Compound  Symmetry  Method  Remark  Compression modulus [GPa]  experiment
triclinic boric acid  -  r²SCAN+rVV10  -  20  -
ordered CdSb0.5As1.5  C2  r²SCAN+rVV10  -  42  -
HgCaNa2Sb2  Pmc21  r²SCAN+rVV10  -  35  -
BaAlF5 (barium pentafluoroaluminate)  P21/c  r2SCAN  -  52  -
PuYBaO6  P-31c  r2SCAN  -  73  -
PdScSi2  Cmcm  r2SCAN  -  132  -
AgPd6Mn2  C2/m  PBEsol  not the ground state  169  -
C8H6O6Pb  P-1  r²SCAN+rVV10  -  33  -
Zr8Ge7MoO32  I-4  r2SCAN  -  226  -
eitelite Na2MgC2O6  -  PBE+D3  -  71  bulk modulus = 71.1 GPa (single crystal, synchrotron single-crystal XRD in a diamond-anvil cell to 13.7 GPa)
SnZnBa  P63/mmc  r2SCAN  -  40  -
AlHg2AgSe4  I-42m  r²SCAN+rVV10  -  56  -
Ga5Ag2Mg4  P2/m  r2SCAN  -  64  -
Y5Ir2In  I4/mcm  r2SCAN  -  66  -
PdBaSbO6  P312  r2SCAN  -  94  -
Ta3SiTe6  Pnma  r2SCAN  -  30  -
In(IO3)2(OH)·H2O  P-1  r²SCAN+rVV10  -  32  -
Ba4B2ON4  Cmce  r2SCAN  -  59  -
SnSc3O  P4/mbm  r2SCAN  -  103  -
AgInS2  Pna21  r²SCAN+rVV10  -  62  AgInS2 (chalcopyrite, I-42d): bulk modulus = 54.1 GPa
Zr5Si3O  P63/mcm  r2SCAN  -  158  -
Pd2Si  P-62m  r2SCAN  -  192  -
Mn6O5F7  C2  r²SCAN+U  -  123  -
Ac2O3 (actinium oxide)  C2/m  PBEsol  -  101  -